According to B3LYP, double perovskite cesium sodium iron chloride [Fm-3m] has a volume per atom of 30 Å^3/atom. In experiments on it, the volume is 27.64 Å³/atom (300 K, diffraction).
According to GGA-PBEsol, tetragonal Hf4CoGa [P4/mcc] has a volume per atom of 18 Å^3/atom.
At the r²SCAN level, orthorhombic niobium phosphide (NbP) [Pnma] shows a volume per atom of 15 Å^3/atom.
According to r²SCAN, tetragonal La3Ti2O7 [I4/mmm] has a volume per atom of 13 Å^3/atom.
At the r²SCAN+rVV10 level, Rb2CuMnS4 [Fddd] shows a volume per atom of 25 Å^3/atom.
According to SCAN, bcc silver has a volume per atom of 17 Å^3/atom. As measured, Ag (Fm-3m) has a volume of 16.87 Å³/atom (diffraction).
According to r²SCAN, Cd4Hf3SnO12 [P-1] has a volume per atom of 12 Å^3/atom.
At the r²SCAN level, In4GaAlN3As3 [Cm] shows a volume per atom of 20 Å^3/atom.
According to r²SCAN, orthorhombic AuSb2Se [Pmmm] has a volume per atom of 24 Å^3/atom.
At the HSE06 level, tetragonal CdHgZn2Se4 [P-42m] shows a volume per atom of 26 Å^3/atom.
At the rev-vdW-DF2 level, BiSe [C2/m] shows a volume per atom of 31 Å^3/atom. Experimentally, BiSe (Fm-3m) has a volume of 26.87 Å³/atom (diffraction).
At the PET-OMat-S (machine-learned potential) level, cubic PdZn [P2_13] shows a volume per atom of 15 Å^3/atom. In experiments on PdZn (P4/mmm), the volume is 14.06 Å³/atom (diffraction).
According to r²SCAN+rVV10, trigonal Cu7Ni2Te12 [P-31m] has a volume per atom of 21 Å^3/atom.
According to GGA-PBEsol, orthorhombic BaSrZnGe [Amm2] has a volume per atom of 31 Å^3/atom.
According to LDA, hexagonal VFeSb [P6_3/mmc] (remark: doubtful) has a volume per atom of 14 Å^3/atom.
At the r²SCAN level, rhombohedral In2PBi [R3m] shows a volume per atom of 32 Å^3/atom.